Task: estimate the GW (G0W0 from r2SCAN) result for BeP₂O₆ [P4₃2₁2].
Answer: calculated band gap 9.9 eV

Q: What does r2SCAN meta-GGA give for Na₃Sb₅O₁₃ [R3m]?
A: The calculated band gap is 2.8 eV.

Measurements on SrS (Fm-3m) find a band gap of 4.3 eV (rock salt, indirect).
Q: What does GW (G0W0 from PBE) give for rock-salt SrS?
A: The calculated band gap is 3.9 eV.

Q: What does GW (G0W0 from r2SCAN) give for La₂SnS₅ [Pbam]?
A: The calculated band gap is 0.7 eV.

Q: What does DFT (PBE) give for a (110) film of BN (about 8 Å thick)?
A: The calculated band gap is 2.5 eV.

Task: estimate the HSE06 hybrid DFT result for TaSeF₃ [Cc].
Answer: calculated band gap 3.0 eV

Q: What does HSE06 hybrid DFT give for Cu2MgS2 [P-3m1]?
A: The calculated band gap is 2.2 eV.

Task: estimate the r2SCAN meta-GGA result for GdNi2B2C [I4/mmm].
Answer: calculated band gap 0.0 eV

Task: estimate the r2SCAN meta-GGA result for Na₂AgBi [Cmcm].
Answer: calculated band gap 0.7 eV

Experiment gives V3Si (Pm-3n) a band gap of 0 eV (a metal, no gap).
Q: What does LDA (VWN) give for A15 V₃Si?
A: The calculated band gap is 0.0 eV.

Q: What does HSE06 hybrid DFT give for ScSb₃F₁₂ [Cm]?
A: The calculated band gap is 6.2 eV.

When MgSc2S4 (Fd-3m) is measured, the band gap is 3.0 eV (powder, 300 K, optical).
Task: estimate the DD-r2SCANH result for MgSc2S4 [P2/m].
Answer: calculated band gap 2.3 eV

As measured, NiAl (Pm-3m) has a band gap of 0 eV (CsCl structure, metallic, no gap).
Q: What does r2SCAN+rVV10 give for B2 NiAl [Pm3̄m]?
A: The calculated band gap is 0.0 eV.

In the lab, In0.5Al0.5N (alloy, wurtzite, P63mc) shows an optical gap of 2.56 eV (film, sputtered on sapphire, degenerate n-type 10^20-10^21 cm-3, Burstein-Moss shifted).
Task: estimate the HSE06@PBE result for ordered In₀.₅Al₀.₅N [R3m].
Answer: calculated band gap 1.9 eV

Experiment gives Si0.5Ge0.5 (alloy, amorphous) an optical gap of 1.43 eV (film, hydrogenated a-Si,Ge:H, about 50 at.% Ge, magnetron sputtered, Tauc plot).
Task: estimate the DFT-LDA result for ordered Si₀.₅Ge₀.₅ [Pmma] (-1.6% uniaxial strain along [001]).
Answer: calculated band gap 0.3 eV

Task: estimate the WC result for 2H-GeC (-1% biaxial strain in the (0001) plane).
Answer: calculated band gap 2.3 eV

Task: estimate the r2SCAN+rVV10 result for AcMgSnH [P4/nmm].
Answer: calculated band gap 0.0 eV

Q: What does GW (G0W0 from PBEsol) give for YGaN₂ [P4̄m2] (-3% biaxial strain in the (001) plane)?
A: The calculated band gap is 1.4 eV.

Task: estimate the HSE06 hybrid DFT result for Lu2I3Cl3 [R32].
Answer: calculated band gap 4.4 eV

Task: estimate the HSE06 hybrid DFT result for InCl [P4/nmm].
Answer: calculated band gap 2.8 eV

Task: estimate the r2SCAN+U result for Li₂CuFeF₆ [P1].
Answer: calculated band gap 0.4 eV

Task: estimate the r2SCAN meta-GGA result for Sb2S2Te [I4/mmm] (at 8 GPa).
Answer: calculated band gap 0.0 eV

In the lab, Mn3B4 (Immm) shows a band gap of 0 eV (metallic, no gap).
Q: What does DFT (PBE) give for Mn₃B₄ [Immm]?
A: The calculated band gap is 0.0 eV.

Task: estimate the DFT-LDA result for Heusler ScNi₂Al.
Answer: calculated band gap 0.0 eV

Q: What does r2SCAN+D3 give for IrSI [F4̄3m]?
A: The calculated band gap is 1.4 eV.

Q: What does HSE06 hybrid DFT give for Hg₃BeTe₄ [P4̄3m]?
A: The calculated band gap is 0.9 eV.

Q: What does HSE06@PBE give for ordered AlP₀.₂₅As₀.₂₅Sb₀.₅ [I4̄2m]?
A: The calculated band gap is 1.3 eV.

As measured, In2S3 (β, I41/amd) has a band gap of 2.0 eV.
Q: What does HSE06 hybrid DFT give for In₂S₃ [Imm2]?
A: The calculated band gap is 1.8 eV.

When CuCo2S4 (Fd-3m) is measured, the band gap is 0 eV (a metal, no gap).
Task: estimate the DFT (PBE) result for CuCo2S4 [Fd-3m].
Answer: calculated band gap 0.0 eV

Q: What does GLLB-SC give for ordered Sc₀.₅Al₀.₅N [P4̄m2] (+1.5% biaxial strain in the (100) plane)?
A: The calculated band gap is 4.5 eV.

Task: estimate the HSE06 hybrid DFT result for BaMg2Sb2 [Pnma].
Answer: calculated band gap 1.3 eV

Task: estimate the r2SCAN+rVV10 result for KBaP [F-43m].
Answer: calculated band gap 1.4 eV